Calculated properties

[r2SCAN+rVV10] Cs₂Sr₂BiSb in P4mm: vibrational entropy at 50 K = 88.8 J/(mol K), vibrational entropy at 100 K = 172.8 J/(mol K), vibrational entropy at 200 K = 270.6 J/(mol K), vibrational entropy at 298 K = 328.8 J/(mol K), vibrational entropy at 600 K = 433.2 J/(mol K), vibrational entropy at 1000 K = 509.4 J/(mol K)
[r2SCAN, harmonic] Ba₂SrAu₂Al₂O₅ in I2₁2₁2₁, element: Au: ω_upper/ω_lower of the lowest phonon gap (r2SCAN, 1 if none) = 1.02, zero-point energy EZP from r2SCAN phonons = 53.3 meV/atom, r2SCAN phonon entropy Sph(298 K) = 360 J/(mol K), Au phonon band center from r2SCAN = 53 cm-1, Au-sublattice mean force constant at the r2SCAN level = 39 N/m, single-axis r.m.s. atomic displacement √⟨u²⟩ of Au at T = 0 K (r2SCAN meta-GGA) = 0.0442 Å
[PBEsol] Cu₂InBSe₄ in I4̄: mean coefficient of linear thermal expansion at room temperature = 8.505 10⁻⁶/K, mean Gruneisen parameter ⟨γ⟩ (300 K) = 1.063, isobaric heat capacity Cp at room temperature = 182.64 J/(mol K), entropy S at T = 298.15 K = 270.64 J/(mol K)
[r2SCAN] Cu2ZnSiTe2Se2 in C2: heat capacity Cv at 50 K = 72.0 J/(mol K), heat capacity Cv at 100 K = 133.6 J/(mol K), heat capacity Cv at 200 K = 175.2 J/(mol K), heat capacity Cv at 298 K = 188.0 J/(mol K), heat capacity Cv at 600 K = 196.8 J/(mol K), heat capacity Cv at 1000 K = 198.4 J/(mol K)
[PBEsol+DMFT] TiSn₃S₄Te₄ in C2: electronic specific heat coefficient Cel/T = 9.28 mJ/(mol K²)
[r2SCAN] Zr4CoNi in I422: energy above the convex hull = 32 meV/atom, cohesive energy Ec = 5.58 eV per atom, electronic DOS g(EF) = 1.02 per eV per atom, γ_bare = 14.46 mJ/(mol K²), mass per unit volume = 7.33 g/cc
[r2SCAN] CaPdAg₃ in P2₁/m: energy above the convex hull = 65 meV/atom, cohesive energy Ec = 3.21 eV per atom, electronic DOS g(EF) = 0.31 per eV per atom, γ_bare = 3.70 mJ/(mol K²), mass per unit volume = 8.26 g/cc
[r2SCAN] PdPt2AgB in P4/mmm: energy above the convex hull = 75 meV/atom, cohesive energy Ec = 5.08 eV per atom, electronic DOS g(EF) = 0.11 per eV per atom, γ_bare = 1.25 mJ/(mol K²), mass per unit volume = 14.02 g/cc, formation energy per atom including spin-orbit coupling = -0.150 eV per atom
[PBEsol+DMFT] FeTi₂Ga₂ in P4/mbm, (001) plane strained biaxially by +3%: electronic specific heat coefficient Cel/T = 21.760 mJ/(mol K²)
[PET-OMAD-S (machine-learned potential)] HgInPSe in R3m: lowest optical-branch frequency at the BZ center (negative for an imaginary mode) = 31.29 cm-1, mean coefficient of linear thermal expansion at room temperature = 4.499 10⁻⁶/K, mean Gruneisen parameter ⟨γ⟩ (300 K) = 0.522, isobaric heat capacity Cp at room temperature = 94.00 J/(mol K), entropy S at T = 298.15 K = 162.88 J/(mol K)
[r2SCAN] Pd₂CuIn in I4/mmm: energy above the convex hull = 0.0 meV/atom, cohesive energy Ec = 4.07 eV per atom, electronic DOS g(EF) = 0.24 per eV per atom, γ_bare = 2.24 mJ/(mol K²), mass per unit volume = 10.67 g/cc
[PBEsol+DMFT] trimanganese silicide (Mn3Si) in P4/mmm: electronic specific heat coefficient Cel/T = 44.72 mJ/(mol K²) [measured: Mn3Si (Fm-3m): Sommerfeld coefficient = 68.8 mJ/(mol K²) (roughly, at low temperatures, from the heat capacity, on a polycrystal)]